Calculated properties

DFT (PBEsol) run on B4PN3 (P-43m) finished: average volume per atom = 7.3 Å3/atom
PET-OMAD-S (machine-learned potential) run on cadmium selenide (P6_3/mmc) finished: average volume per atom = 22.7 Å3/atom; vs measured: CdSe (P63mc): volume 28.05 Å³/atom (diffraction)
DFT (PBE) run on shandite-type Ni3Sn2S2 (R-3m), at 7.5 GPa finished: average volume per atom = 15.4 Å3/atom; vs measured: Ni3Sn2S2 (R-3m) at ambient pressure: volume 16.19 Å³/atom (diffraction)
DFT (PBEsol) run on W2RuCu intermetallic (I4/mmm) finished: average volume per atom = 14.0 Å3/atom
r²SCAN+rVV10 run on BaSbSe2F (P-1) finished: average volume per atom = 27.1 Å3/atom; vs measured: volume 26.88 Å³/atom (293 K, diffraction)
DFT (PBE) run on fcc metallic lead, at 2 GPa finished: average volume per atom = 30.4 Å3/atom; vs measured: Pb (Fm-3m) at ambient pressure: volume 30.32 Å³/atom (diffraction)
r²SCAN+U run on Ni2AlSbO6 (R3) finished: average volume per atom = 10.0 Å3/atom
PBE+D3(BJ) run on CdO (Fm-3m), -0.75% biaxial strain in the (111) plane finished: average volume per atom = 13.3 Å3/atom; vs measured: unstrained CdO (Fm-3m): volume 12.95 Å³/atom (diffraction)
DFT (r2SCAN) run on Y13Ni2Al3 intermetallic (Immm) finished: average volume per atom = 27.9 Å3/atom
DFT (r2SCAN) run on Hf2CBi (P6_3/mmc) finished: average volume per atom = 18.1 Å3/atom
DFT (r2SCAN) run on Sc2IrCd intermetallic (Fm-3m) finished: average volume per atom = 18.7 Å3/atom
r²SCAN+rVV10 run on LiFeSe2 (I-42d) finished: average volume per atom = 22.6 Å3/atom
DFT (r2SCAN) run on CsKYTaO5 (P4/nmm) finished: average volume per atom = 16.8 Å3/atom
DFT (r2SCAN) run on hafnium nickel boride (HfNi3B2) (P6/mmm) finished: average volume per atom = 10.3 Å3/atom
r²SCAN+rVV10 run on ThMnAsN (P4/nmm) finished: average volume per atom = 18.7 Å3/atom
DFT (PBE) run on diamond cubic tin, at 2 GPa finished: average volume per atom = 35.1 Å3/atom; vs measured: Sn (Fd-3m) at ambient pressure: volume 34.19 Å³/atom (diffraction)